First-principles data

[r2SCAN+D3(BJ)-ATM] tetragonal AsBeNa in P4/nmm: average electronic part of the relative permittivity = 7.277, mean long-wavelength refractive index = 2.698
[DFT (PBEsol)] monoclinic yttrium disulfide (YS2) in C2/m: average electronic part of the relative permittivity = 7.277, mean long-wavelength refractive index = 2.697
[AM05] hexagonal InKO2 in P63/mmc: average electronic part of the relative permittivity = 3.862, mean long-wavelength refractive index = 1.965, refractive index difference n_e − n_o = -0.170
[DFT (PBEsol)] monoclinic ordered ZnTe0.5Se0.5 in Cm, (001)-plane biaxial strain: +1.6% (remark: doubtful): average electronic part of the relative permittivity = 6.908, mean long-wavelength refractive index = 2.628
[DFT (PBEsol)] monoclinic AlAuSe2 in P2/c (remark: doubtful): average electronic part of the relative permittivity = 10.75, mean long-wavelength refractive index = 3.279
[DFT (PBEsol)] tetragonal O8SiZr3 in I-42m: average electronic part of the relative permittivity = 5.046, mean long-wavelength refractive index = 2.246, refractive index difference n_e − n_o = -0.075
[SOGGA] CsHS in P21/m: average electronic part of the relative permittivity = 2.880, mean long-wavelength refractive index = 1.697
[GAM] orthorhombic N3TaZn2 in Cmc21: average electronic part of the relative permittivity = 6.368, mean long-wavelength refractive index = 2.523
[DFT (r2SCAN)] HgTl2Cl2 in I4/mmm: average electronic part of the relative permittivity = 4.087, mean long-wavelength refractive index = 2.022
[SOGGA] KNa2POS3 in Cm, at 1.5 GPa: average electronic part of the relative permittivity = 3.588, mean long-wavelength refractive index = 1.894
[r2SCAN+D3(BJ)-ATM] orthorhombic ordered Cs0.5Rb0.5LiHgS2 in Cmm2: average electronic part of the relative permittivity = 4.061, mean long-wavelength refractive index = 2.015
[DFT (PBEsol)] orthorhombic AuBr3CsRb3 in Amm2: average electronic part of the relative permittivity = 2.887, mean long-wavelength refractive index = 1.699
[DFT (PBEsol)] monoclinic ordered LiGaSe1.5S0.5 in C2: average electronic part of the relative permittivity = 5.779, mean long-wavelength refractive index = 2.404
[AM05] cubic Ba2O6SbSc in Fm-3m, (001)-plane biaxial strain: +2.25%: average electronic part of the relative permittivity = 4.564, mean long-wavelength refractive index = 2.136, refractive index difference n_e − n_o = 0.009
[r2SCAN+D3(BJ)-ATM] cubic ordered Cs0.5Rb0.5MgCl3 in Fm-3m: average electronic part of the relative permittivity = 2.802, mean long-wavelength refractive index = 1.674, refractive index difference n_e − n_o = 0.000
[DFT (PBEsol)] monoclinic ordered CuGaTe0.5S1.5 in C2 (remark: doubtful): average electronic part of the relative permittivity = 10.49, mean long-wavelength refractive index = 3.240
[DFT (r2SCAN)] tetragonal AgCuHfMgTe4 in I-4: average electronic part of the relative permittivity = 7.925, mean long-wavelength refractive index = 2.815
[DFT (PBEsol)] orthorhombic LaScSe3 in Pnma (remark: doubtful): average electronic part of the relative permittivity = 10.10, mean long-wavelength refractive index = 3.179
[DFT (PBEsol)] monoclinic K2Pb2S3 in C2/m: average electronic part of the relative permittivity = 6.265, mean long-wavelength refractive index = 2.503
[DFT (r2SCAN)] tetragonal Bi2Mg4RbSb in P4/mmm, at the lattice parameters of CsMg4SbBi2 (remark: doubtful: two programs disagree under PBEsol): average electronic part of the relative permittivity = 8.505, mean long-wavelength refractive index = 2.916
[DFT (PBEsol)] monoclinic ClH2LuS2 in P21/m: average electronic part of the relative permittivity = 4.629, mean long-wavelength refractive index = 2.152
[DFT (PBEsol)] TiGeO4 in Cmmm (remark: doubtful): average electronic part of the relative permittivity = 5.978, mean long-wavelength refractive index = 2.445
[DFT (PBEsol)] rhombohedral zinc germanium dinitride (ZnGeN2) in R-3m (remark: doubtful): average electronic part of the relative permittivity = 8.635, mean long-wavelength refractive index = 2.938; vs measured: ZnGeN2 (alloy, P63mc): refractive index = 2.35 (film, at 632.8 nm, rutile prism coupling)
[DFT (PBEsol)] monoclinic ordered ZnAl0.5Ga0.5PO in Pc (remark: doubtful): average electronic part of the relative permittivity = 8.002, mean long-wavelength refractive index = 2.829